Calculated properties

PBEsol+DMFT predicts that Co2PdPt5 (I4/mmm) (uniaxially strained by +2.4% along [001]) has an electronic specific heat coefficient of 194.40 mJ/(mol K²).
r2SCAN meta-GGA predicts that Ba2AgAu3Ge4 (P-4m2) has a convex hull distance ΔE_hull of 21 meV/atom, a cohesive energy per atom of 3.76 eV atom⁻¹, a D(EF) of 0.40 per eV per atom, a γ_band of 9.5 mJ/(mol K²), a mass density of 9.21 g/cm^3 and a formation enthalpy with spin-orbit coupling of -0.497 eV atom⁻¹.
r²SCAN+rVV10 gives PaOI (C2/m) a convex hull distance ΔE_hull of 13 meV/atom, a cohesive energy per atom of 6.16 eV atom⁻¹, a D(EF) of 0.27 per eV per atom, a γ_band of 1.92 mJ/(mol K²), a mass density of 8.47 g/cm^3 and a formation enthalpy with spin-orbit coupling of -2.433 eV atom⁻¹.
r2SCAN meta-GGA predicts that Sc3NiIn5 (P-62m) has a convex hull distance ΔE_hull of 40 meV/atom, a cohesive energy per atom of 3.66 eV atom⁻¹, a D(EF) of 0.36 per eV per atom, a γ_band of 7.56 mJ/(mol K²) and a mass density of 6.69 g/cm^3.
r2SCAN meta-GGA gives Li2CrPaSe4 (P2/m) a convex hull distance ΔE_hull of 36 meV/atom, a cohesive energy per atom of 4.21 eV atom⁻¹, a D(EF) of 0.26 per eV per atom, a γ_band of 4.96 mJ/(mol K²), a mass density of 5.85 g/cm^3 and a formation enthalpy with spin-orbit coupling of -1.325 eV atom⁻¹.
r2SCAN meta-GGA predicts that LuPtIn (P-62m) has a convex hull distance ΔE_hull of 0.0 meV/atom, a cohesive energy per atom of 5.22 eV atom⁻¹, a D(EF) of 0.67 per eV per atom, a γ_band of 4.77 mJ/(mol K²), a mass density of 12.93 g/cm^3 and a formation enthalpy with spin-orbit coupling of -1.076 eV atom⁻¹.
PBEsol+DMFT gives HfTiP (P-62m) an electronic specific heat coefficient of 5.667 mJ/(mol K²).
r²SCAN+rVV10 predicts that SiTe2 (P21/c) has a heat capacity Cv at 50 K of 33.0 J/(mol K), a heat capacity Cv at 100 K of 48.0 J/(mol K), a heat capacity Cv at 200 K of 63.3 J/(mol K), a heat capacity Cv at 298 K of 68.7 J/(mol K), a heat capacity Cv at 600 K of 73.2 J/(mol K) and a heat capacity Cv at 1000 K of 74.1 J/(mol K).
r2SCAN meta-GGA predicts that 2H-CuScO2 (P63/mmc) has a mean atomic volume Vat (T = 300 K) of 12.81 Å3/atom, a density ρ at T = 300 K of 4.55 g/cm^3, a static bulk modulus B0 of 143 GPa, a volumetric elastic modulus at 0 K of 140 GPa, a volumetric elastic modulus at 300 K of 139 GPa and an isobaric heat capacity at 300 K of 78.8 J/(mol K). In experiments on CuScO2 (P63/mmc), the volume is 12.78 Å³/atom (200 K, diffraction).
r2SCAN meta-GGA predicts that CaPt2Al3 (P6/mmm) has a convex hull distance ΔE_hull of 23 meV/atom, a cohesive energy per atom of 5.05 eV atom⁻¹, a D(EF) of 0.41 per eV per atom, a γ_band of 5.82 mJ/(mol K²), a mass density of 7.94 g/cm^3 and a formation enthalpy with spin-orbit coupling of -0.994 eV atom⁻¹.
first-order quasi-harmonic phonons in HSE06 (with r²SCAN's k-mesh correction) predicts that BiSc3Te2 (Immm) has a HSE06 direction-averaged linear CTE at 300 K of 14.4 ppm/K, an average linear CTE (300–1000 K, HSE06) of 15.0 ppm/K, a Grüneisen γ (300 K, HSE06) of 1.825, a HSE06-calculated thermal pressure slope αV·KT at 300 K of 2.87 MPa/K, a Reuss bulk modulus BR at 300 K (HSE06) of 64.2 GPa and a Cp(300 K) from HSE06 of 150.0 J/(mol K).
r²SCAN+rVV10 predicts that K4AgU3S8 (R-3m) has a convex hull distance ΔE_hull of 44 meV/atom, a cohesive energy per atom of 4.70 eV atom⁻¹, a D(EF) of 0.24 per eV per atom, a γ_band of 9.1 mJ/(mol K²), a mass density of 4.95 g/cm^3 and a formation enthalpy with spin-orbit coupling of -1.599 eV atom⁻¹.